Simulation summary

When LuNi<sub>2</sub> Laves phase (space group Fd-3m, cubic) is calculated with r2SCAN meta-GGA (remark: metallic, and in good metals electrons carry most of the heat), the bulk over shear modulus is 2.45, the longitudinal sound speed is 4.43 km/s, the transverse sound speed is 2.28 km/s, the mean sound speed is 2.55 km/s, the Debye temperature is 313 K and the minimum lattice thermal conductivity is 0.85 W/(m K). Experiment gives LuNi2 (F-43m) a Debye temperature of 278 K (polycrystal, calorimetric, Cp/T against T² below 4 K). When monoclinic Rb<sub>3</sub>BP<sub>2</sub> (space group C2/c, monoclinic) is calculated with r2SCAN+rVV10, the bulk over shear modulus is 2.23, the longitudinal sound speed is 3.34 km/s, the transverse sound speed is 1.77 km/s, the mean sound speed is 1.98 km/s, the Debye temperature is 186 K and the minimum lattice thermal conductivity is 0.38 W/(m K). When Y2IrAgC (space group P4/mmm) is calculated with r2SCAN meta-GGA (remark: metallic, and in good metals electrons carry most of the heat), the bulk over shear modulus is 1.96, the longitudinal sound speed is 4.96 km/s, the transverse sound speed is 2.74 km/s, the mean sound speed is 3.05 km/s, the Debye temperature is 338 K and the minimum lattice thermal conductivity is 0.81 W/(m K). We ran r2SCAN meta-GGA on tetragonal V<sub>2</sub>CrNi (space group P4/mmm, tetragonal) (remark: metallic, and in good metals electrons carry most of the heat) and found that its bulk over shear modulus is 2.14, its longitudinal sound speed is 6.10 km/s, its transverse sound speed is 3.27 km/s, its mean sound speed is 3.66 km/s, its Debye temperature is 471 K and its minimum lattice thermal conductivity is 1.3 W/(m K). We ran r2SCAN meta-GGA on tetragonal MgNi<sub>4</sub>Al<sub>8</sub> (space group I4/mmm, tetragonal) (remark: metallic, and in good metals electrons carry most of the heat) and found that its bulk over shear modulus is 1.71, its longitudinal sound speed is 7.29 km/s, its transverse sound speed is 4.18 km/s, its mean sound speed is 4.64 km/s, its Debye temperature is 576 K and its minimum lattice thermal conductivity is 1.5 W/(m K). We ran r2SCAN meta-GGA on cubic BaSr<sub>3</sub>Cu (space group Pm-3m, cubic) (remark: metallic, and in good metals electrons carry most of the heat) and found that its bulk over shear modulus is 1.67, its longitudinal sound speed is 2.98 km/s, its transverse sound speed is 1.72 km/s, its mean sound speed is 1.91 km/s, its Debye temperature is 156 K and its minimum lattice thermal conductivity is 0.27 W/(m K). When BaAg7Al5 (space group Imm2) is calculated with r2SCAN meta-GGA (remark: metallic, and in good metals electrons carry most of the heat), the bulk over shear modulus is 2.81, the longitudinal sound speed is 4.12 km/s, the transverse sound speed is 2.02 km/s, the mean sound speed is 2.27 km/s, the Debye temperature is 255 K and the minimum lattice thermal conductivity is 0.64 W/(m K). When tetragonal Rh<sub>2</sub>HfAl (space group I4/mmm, tetragonal) is calculated with r2SCAN meta-GGA (remark: metallic, and in good metals electrons carry most of the heat), the bulk over shear modulus is 2.41, the longitudinal sound speed is 5.35 km/s, the transverse sound speed is 2.76 km/s, the mean sound speed is 3.09 km/s, the Debye temperature is 371 K and the minimum lattice thermal conductivity is 0.98 W/(m K). We ran r2SCAN meta-GGA on orthorhombic SrNi<sub>2</sub>In<sub>5</sub> (space group Immm, orthorhombic) (remark: metallic, and in good metals electrons carry most of the heat) and found that its bulk over shear modulus is 1.85, its longitudinal sound speed is 3.93 km/s, its transverse sound speed is 2.20 km/s, its mean sound speed is 2.45 km/s, its Debye temperature is 260 K and its minimum lattice thermal conductivity is 0.59 W/(m K). We ran r2SCAN+rVV10 on triclinic C<sub>24</sub>H<sub>42</sub>As<sub>2</sub>Br<sub>2</sub>Pd (space group P-1, triclinic) and found that its bulk over shear modulus is 2.49, its longitudinal sound speed is 3.14 km/s, its transverse sound speed is 1.61 km/s, its mean sound speed is 1.80 km/s, its Debye temperature is 254 K and its minimum lattice thermal conductivity is 0.79 W/(m K).